| Compound | Space group | Case | experimental value | Method | Result |
|---|---|---|---|---|---|
| Sr2ZrTiO6 | I4/m | compare: mixture | - | DFT-PBE | PBE-optimized volume 13.16 Å3/atom; GGA-PBE formation energy E<sub>form</sub> -3.200 eV per atom |
| Tl<sub>2</sub>AlSe<sub>2</sub>Br (110) surface | Cccm | - | - | r²SCAN+rVV10 | surface ionization energy 5.59 eV |
| hexagonal MgB<sub>2</sub> | - | ε_[0001] = -1.6%, uniaxial | unstrained MgB2 (P6/mmm): volume = 9.68 Å³/atom (diffraction) | DFT-PBE | V/N 9.5 Å3/atom |
| SrBeSbH | P3m1 | - | - | DFT-HSE06 | calculated energy band gap 1.96 eV |
| CuAg<sub>3</sub>I<sub>4</sub> | P-43m | - | - | DFT-PBEsol | hole effective mass (harmonic mean over directions) 0.382 m₀; Voigt–Reuss–Hill shear modulus 8.08 GPa; aggregate Young's modulus Y (VRH) 22.61 GPa; ω<sub>max</sub>(Γ) of the simulation cell 139.4 cm-1; mixing energy relative to CuI and AgI in the F-43m structure 4.892 meV per atom; Poisson's ratio (Hill) 0.399 |
| LiAlSi | P4/nmm | - | - | DFT-r2SCAN | enthalpy of formation -0.17 eV per atom |
| KNdRu<sub>4</sub>P<sub>4</sub> | C2/m | - | - | DFT-PBEsol | volumetric mass density 6.90 g/cm³; total density of states (TDOS) at E<sub>F</sub> 0.44 per eV per atom |
| K2MoAs2 | R-3 | - | - | DFT-r2SCAN | spin polarization of the current (negative for minority spin) 0.0 % |
| L12 ScAl<sub>3</sub> | Pm-3m | at 10 GPa | - | DFT-r2SCAN | ρ(300 K) 4.5 μΩ-cm |
| HfTiCoH<sub>4</sub> | R3m | - | - | r²SCANh | calculated direct gap E<sub>g</sub>^dir 1.01 eV; volumetric mass density 7.47 g/cm³ |
| YBiTe3 | R3m | sheet, 1 layer | - | SevenNet-0+D3(BJ) (machine-learned potential) | energy of cleavage 0.39 J m-2 |
| PbZrS<sub>3</sub> | Pnma | - | - | derived from perturbation theory for the dielectric response (r²SCAN) | maximum principal refractive index n<sub>max</sub> 3.04; largest principal Born effective charge of Zr 6.84 e |